According to PET-OMAD-S (machine-learned potential), rhombohedral aluminum carbide (Al4C3) (R$\bar{3}$m, No. 166) has a lowest ω$_{opt}$(Γ) (< 0 if imaginary) of 158.7 1/cm, an orientation-averaged linear thermal expansion coefficient α$_{L}$(300 K) of 5.689 ppm/°C, a linear thermal expansivity normal to the c-axis at 300 K of 5.566 ppm/°C, a CTE ∥ c at 300 K of 5.934 ppm/°C, a macroscopic Grüneisen parameter at 300 K of 1.134 and a C$_{p}$ at 300 K of 118.37 J/(mol K). Experimentally, it has a heat capacity of 116.08 J/(mol K) (298.15 K).
According to PET-OMAD-S (machine-learned potential), cubic Mo3 Ni1 (Pm$\bar{3}$m, No. 221) has a lowest ω$_{opt}$(Γ) (< 0 if imaginary) of 180.0 1/cm, an orientation-averaged linear thermal expansion coefficient α$_{L}$(300 K) of 12.29 ppm/°C, a macroscopic Grüneisen parameter at 300 K of 3.377, a C$_{p}$ at 300 K of 97.84 J/(mol K) and a S_298.15 of 131.92 J/(mol K).
At the PET-OMAD-S (machine-learned potential) level, orthorhombic Al1 As3 Ga1 In1 (Imm2, No. 44) shows a lowest ω$_{opt}$(Γ) (< 0 if imaginary) of 53.53 1/cm, an orientation-averaged linear thermal expansion coefficient α$_{L}$(300 K) of 4.165 ppm/°C, a macroscopic Grüneisen parameter at 300 K of 0.487, a C$_{p}$ at 300 K of 139.08 J/(mol K) and a S_298.15 of 206.82 J/(mol K).
At the PET-OMAD-S (machine-learned potential) level, orthorhombic Nb1 Pt2 (Immm, No. 71) shows a lowest ω$_{opt}$(Γ) (< 0 if imaginary) of 102.0 1/cm, an orientation-averaged linear thermal expansion coefficient α$_{L}$(300 K) of 9.684 ppm/°C, a macroscopic Grüneisen parameter at 300 K of 2.682, a C$_{p}$ at 300 K of 73.44 J/(mol K) and a S_298.15 of 109.26 J/(mol K).
At the PBEsol level, HfSnS4 (I-4) shows a lowest ω$_{opt}$(Γ) (< 0 if imaginary) of 62.98 1/cm, a ⟨ε$_{∞}$⟩ of 5.814, an orientation-averaged linear thermal expansion coefficient α$_{L}$(300 K) of 23.64 ppm/°C, a macroscopic Grüneisen parameter at 300 K of 0.453, a C$_{p}$ at 300 K of 137.22 J/(mol K) and a S_298.15 of 218.82 J/(mol K).
According to PET-OMAD-S (machine-learned potential), orthorhombic indium(I) chloride (InCl) (Cmcm, No. 63) has a lowest ω$_{opt}$(Γ) (< 0 if imaginary) of 26.29 1/cm, an orientation-averaged linear thermal expansion coefficient α$_{L}$(300 K) of 43.37 ppm/°C, a macroscopic Grüneisen parameter at 300 K of 1.869, a C$_{p}$ at 300 K of 52.74 J/(mol K) and a S_298.15 of 104.78 J/(mol K). In the lab, InCl (P213) shows a heat capacity of 51.5 J/(mol K) (298 K) and a standard entropy of 22.7 cal/(mol K) (298 K).
At the PET-OMAD-S (machine-learned potential) level, tetragonal Al1 Na1 Si1 (P4/nmm, No. 129) shows a lowest ω$_{opt}$(Γ) (< 0 if imaginary) of 123.8 1/cm, an orientation-averaged linear thermal expansion coefficient α$_{L}$(300 K) of 21.13 ppm/°C, a linear thermal expansivity normal to the c-axis at 300 K of 17.44 ppm/°C, a CTE ∥ c at 300 K of 28.51 ppm/°C, a macroscopic Grüneisen parameter at 300 K of 1.292 and a C$_{p}$ at 300 K of 69.81 J/(mol K).
According to PBEsol, tetragonal Al2 As1 Ga1 P2 (I$\bar{4}$m2, No. 119) has a lowest ω$_{opt}$(Γ) (< 0 if imaginary) of 90.62 1/cm, a ⟨ε$_{∞}$⟩ of 9.565, an orientation-averaged linear thermal expansion coefficient α$_{L}$(300 K) of 3.896 ppm/°C, a macroscopic Grüneisen parameter at 300 K of 0.558, a C$_{p}$ at 300 K of 129.42 J/(mol K) and a S_298.15 of 150.84 J/(mol K).
According to PBEsol, cubic BaF2 (Fm-3m) has a lowest ω$_{opt}$(Γ) (< 0 if imaginary) of 182.1 1/cm, an orientation-averaged linear thermal expansion coefficient α$_{L}$(300 K) of 18.10 ppm/°C, a macroscopic Grüneisen parameter at 300 K of 1.696, a C$_{p}$ at 300 K of 71.64 J/(mol K) and a S_298.15 of 95.40 J/(mol K). As measured, it has a Grüneisen parameter of 1.8, a heat capacity of 71.21 J/(mol K) (fluorite, 298 K) and a standard entropy of 92.6 J/(mol K) (fluorite, 298 K).
According to PBEsol, cubic Au2 Mg1 Sc1 (Fm$\bar{3}$m, No. 225) has a lowest ω$_{opt}$(Γ) (< 0 if imaginary) of 65.77 1/cm, an orientation-averaged linear thermal expansion coefficient α$_{L}$(300 K) of 14.60 ppm/°C, a macroscopic Grüneisen parameter at 300 K of 2.125, a C$_{p}$ at 300 K of 99.12 J/(mol K) and a S_298.15 of 165.68 J/(mol K).
According to PBEsol, tetragonal ordered InP$_{0.5}$As$_{0.5}$ (P$\bar{4}$m2, No. 115) has a lowest ω$_{opt}$(Γ) (< 0 if imaginary) of 47.82 1/cm, an orientation-averaged linear thermal expansion coefficient α$_{L}$(300 K) of 4.862 ppm/°C, a macroscopic Grüneisen parameter at 300 K of 0.617, a C$_{p}$ at 300 K of 46.58 J/(mol K) and a S_298.15 of 71.40 J/(mol K).
According to PBEsol, SiGe (R-3m) has a lowest ω$_{opt}$(Γ) (< 0 if imaginary) of 83.08 1/cm, an orientation-averaged linear thermal expansion coefficient α$_{L}$(300 K) of 4.459 ppm/°C, a linear thermal expansivity normal to the c-axis at 300 K of 4.285 ppm/°C, a CTE ∥ c at 300 K of 4.809 ppm/°C, a macroscopic Grüneisen parameter at 300 K of 0.645 and a C$_{p}$ at 300 K of 43.36 J/(mol K).
According to PET-OMAD-S (machine-learned potential), chalcopyrite lithium gallium selenide (LiGaSe2) has a lowest ω$_{opt}$(Γ) (< 0 if imaginary) of 67.71 1/cm, an orientation-averaged linear thermal expansion coefficient α$_{L}$(300 K) of 10.36 ppm/°C, a macroscopic Grüneisen parameter at 300 K of 0.706, a C$_{p}$ at 300 K of 91.76 J/(mol K) and a S_298.15 of 132.32 J/(mol K). Measurements on LiGaSe2 (Pna21) find a heat capacity of 96.2 J/(mol K) (295 K, calorimetry).
At the PBEsol level, hexagonal Ag1 Al3 (P$\bar{6}$m2, No. 187) shows a lowest ω$_{opt}$(Γ) (< 0 if imaginary) of 83.09 1/cm, an orientation-averaged linear thermal expansion coefficient α$_{L}$(300 K) of 18.70 ppm/°C, a macroscopic Grüneisen parameter at 300 K of 2.168, a C$_{p}$ at 300 K of 97.48 J/(mol K) and a S_298.15 of 127.56 J/(mol K).
According to PBEsol, rhombohedral aluminum chloride (AlCl3) (R$\bar{3}$c, No. 167) has a lowest ω$_{opt}$(Γ) (< 0 if imaginary) of 116.8 1/cm, an orientation-averaged linear thermal expansion coefficient α$_{L}$(300 K) of 18.85 ppm/°C, a linear thermal expansivity normal to the c-axis at 300 K of 20.28 ppm/°C, a CTE ∥ c at 300 K of 15.99 ppm/°C, a macroscopic Grüneisen parameter at 300 K of 1.211 and a C$_{p}$ at 300 K of 92.20 J/(mol K). Experiment gives Al2Cl6 (C2/m) a heat capacity of 178 J/(mol K) (298.15 K).
At the PBEsol level, cubic B1 Sc3 Tl1 (Pm$\bar{3}$m, No. 221) shows a lowest ω$_{opt}$(Γ) (< 0 if imaginary) of 97.84 1/cm, an orientation-averaged linear thermal expansion coefficient α$_{L}$(300 K) of 9.723 ppm/°C, a macroscopic Grüneisen parameter at 300 K of 1.259, a C$_{p}$ at 300 K of 114.95 J/(mol K) and a S_298.15 of 162.30 J/(mol K).